At the r2SCAN shifted to the HSE06 gap level, alpha-eucryptite (LiAlSiO4) in R3 shows a n_∞ of 1.55, an ion-clamped dielectric constant of 2.41, an optical constant n at 589 nm of 1.56, a long-wavelength birefringence of 0.006, a Δn at 589 nm of 0.006 and a V_d of 81. In the lab, LiAlSiO4 (R3) shows a refractive index of 1.586 (for visible light polarised along c). In the lab, LiAlSiO4 (eucryptite) shows a size of the birefringence of 0.014 (at 589 nm).
According to DFT-r2SCAN, Al7P2As3Sb2 in R3m (+1.5% biaxial strain in the (10-10) plane) has a frequency of the lowest Γ-point optical mode (negative values denote imaginary frequencies) of 38.20 cm-1.
At the r2SCAN+rVV10 with HSE06 band edges level, a tin atom occupying an indium lattice site in Mg2In2Se5 in P-3m1 (in the growth that favours it most) (remark: further charges may be stable) shows a defect formation energy ΔH_D,q (q = +1, E_F = E_V) of -0.33 eV and a defect formation energy ΔH_D,q (q = -1, E_F = E_V) of 2.26 eV.
At the DFT-r2SCAN level, Ti2Co in Cmcm shows a Co-site V_zz of 2.55 ×10²¹ V/m², a (V_xx − V_yy)/V_zz at the Co site of 0.58, a magnitude of C_Q(Co) of 25.9 MHz and a highest-frequency Co NQR line of 5.35 MHz.
At the DFT-HSE06 level, CdTe in P42/mnm (+3.38% shear strain between [001] and [110]) shows a calculated band gap of 1.59 eV. In the lab, unstrained CdTe (F-43m) shows a band gap of 1.45 eV (bulk).
At the vdW-DF2 level, NaLiMgS2 in P3m1 shows a calculated band gap of 2.73 eV.
According to EAM (force field), PtCuAg4 in C2/m has a G_Hill of 42.69 GPa, a VRH-averaged elastic modulus E of 116.1 GPa, a largest normal-mode wavenumber at the simulation cell's Brillouin-zone center of 197.6 cm-1, a ΔE_mix vs. C2/m PtCu5 and C2/m PtAg5 of 48.39 meV per atom, a Poisson's ratio from the Hill-averaged bulk and shear moduli of 0.360 and an aggregate compressional wave velocity V_P of 3.989 km s⁻¹.
At the DFT-r2SCAN level, SrAg3In in Cm shows a hyperbolic bandwidth of 0.00 eV and an average imaginary part of the interband relative permittivity (800–2500 nm) of 44.
At the HSE06+D3(BJ) level, Y3H3I2ClBr3 in Cm shows a calculated direct gap E_g,dir of 4.403 eV and a directionally averaged hole effective mass (harmonic mean) of 1.502 m_e.
According to DFT-r2SCAN, a PdTiO4(010) slab in Pmn2_1 has a surface ionization potential (IP) of 7.51 eV.
According to DFT-r2SCAN, ZrTa2Mn9 in R-3m has an electronic density of states N(E_F) with SO coupling of 0.60 per eV per atom and an E_coh (SOC) of 4.16 eV/atom.
At the r2SCAN+DMFT at 600 K with U = 5.4 eV and a fixed double counting level, Ti3Mn2 in I4/mmm (u: 5.4, double counting: fixed, bands: r2scan, kelvin: 600) shows a share of the density of states projected onto magnetic ions at the poorer gap edge in dynamical mean-field theory (0 if there is no gap or a wide band sets it) of 0.00 %.
At the DFT-HSE06 level, a CrVO4-type iron(III) phosphate(112) slab (outermost layer O, subsurface O, O and PO, from the bulk band edges) shows a conduction band minimum below the vacuum level of 5.65 eV.
According to DFT-r2SCAN, Ca3Ni4B4N3 in I4/mmm has a net magnetic moment μ of 0.00 Bohr magnetons per atom.
At the DFT-r2SCAN level, TiRuAl2 in F-43m shows a frequency of the lowest Γ-point optical mode (negative values denote imaginary frequencies) of 193.8 cm-1, a directionally averaged lattice thermal conductivity κ_L at 300 K of 14.73 W/(m·K) and an average lattice thermal conductivity of the isotopically pure crystal at 300 K of 15.19 W/(m·K).
According to DFT-r2SCAN, EuReN3 in C2/c has a hole effective mass along a* of 15 m_e, a b-axis hole mass m_h,b of 16 m_e and a hole mass parallel to the c-axis of 41 m_e.
According to DFT-r2SCAN, In6Sn8S19 in P1 has an electron effective mass of 0.80 m_e.
At the BLYP level, a neutral bismuth vacancy (site 1 of 3) in Bi5S7 in C2/m (36-atom cell, Bi-rich) (remark: doubtful: it includes the strain energy of another functional's geometry) shows a ΔE_f of -1.12 eV.
At the DFT-r2SCAN level, AgWSbO6 in P-31c (at 300 K) shows a 50% thermal conductivity accumulation frequency at 100 nm grain size of 61 cm-1 and a 90% thermal conductivity accumulation frequency at 100 nm grain size of 258 cm-1.
According to r2SCAN+U+rVV10, NiMn2Cl6 in C2/m has a first-neighbor distance r(Ni–Cl) of 2.41 Å and a first-neighbor distance r(Mn–Cl) of 2.52 Å.
According to DFT-r2SCAN, La2CoGeN in P2_1/m has an elastic constant C46 of -3.2 GPa.
At the PET-OMAD-S (machine-learned potential) level, MgScPdSn in F-43m shows a ΔE_f of -0.63 eV/atom.
At the DFT-r2SCAN level, V13Mo3 in Amm2 shows an average atomic basin volume of vanadium from Bader analysis of 12.5 Å³ and an average atomic basin volume of molybdenum from Bader analysis of 19.1 Å³.
According to rev-vdW-DF2, neutral interstitial tin in Zr6PdSn2 in P31m (27-atom cell) has a DOS within ~0.4 eV of E_F of 0.842 states/eV per atom.